composition	unit cell volume (experimental) [Å³]
In5Se5Br (Pmn21, Z = 2, diffraction)	582.6
Ta (Im-3m, 2 atoms per cell, diffraction)	36.13
ThB4 (P4/mbm, Z = 4)	216.9
TiCo (cubic, Pm-3m, Z = 1)	26.84
Li3Zn2Sn4 (P63/mmc, 18 atoms per cell, 293 K, diffraction)	392.8
Li2SnAu (F-43m, 16 atoms per cell, diffraction)	266.8
CsCaH3 (Pm-3m, 5 atoms per cell, powder diffraction)	98.42
Zn2SiO4 (willemite, phenacite type, R-3, hexagonal axes, Z = 18)	1567
Cd (P63/mmc, 2 atoms per cell, diffraction)	43.17
AlVFe2 (Fm-3m, 16 atoms per cell)	191.2
BaPtSi3 (BaNiSn3 type, I4mm, Z = 2)	194.7
BaYAgSe3 (Cmcm, 24 atoms per cell, diffraction)	632.6
Al9BaFe2 (P6/mmm, 12 atoms per cell, single crystal, X-ray diffraction)	217.8
As (A7, R-3m, hexagonal axes, 6 atoms per cell, 298 K)	130.1
NaDyS2 (R-3m, hexagonal axes, Z = 3, powder, diffraction)	272.8
VAl3 (D0_22, I4/mmm, Z = 4, face-centred tetragonal cell)	236.1
C10H8ClCuN2S (P-1, Z = 2, 298 K, diffraction)	528.2
Zn3Au (Pm-3n, 32 atoms per cell, diffraction)	493.6
Sr2CrWO6 (double perovskite, Fm-3m, Z = 4)	480.4
Nd2O3 (La2O3 type (D5_2), P-3m1, Z = 1, high-temperature form)	76.75
Zr3Al4C6 (R3m, hexagonal axes, 39 atoms per cell, diffraction)	467
ZnS (sphalerite (zinc blende), F-43m, Z = 4)	158.3
K2GeAs2 (Ibam, Z = 4, diffraction)	611.7
Cu6Fe2S8Sn (mawsonite, P-4m2, Z = 1, X-ray diffraction)	309.7
U3Sb4 (body-centred cubic, I-43d, 28 atoms per cell)	756.8
H14PdC4N2Cl2 (P21/c, Z = 2, 293 K, diffraction)	479.2
MnO2 (P42/mnm, Z = 2, diffraction)	55.58
LiPd (P-6m2, Z = 1, diffraction)	27.39
Nd2Sn2O7 (Fd-3m, 88 atoms per cell, powder)	1180
Cr2CdO4 (spinel, Fd-3m, 56 atoms per cell)	631.6
C7H5AlCl2O2 (P-1, 34 atoms per cell, 100 K, diffraction)	456.3
La10Se14O (I41/acd, 200 atoms per cell, 153 K, diffraction)	5305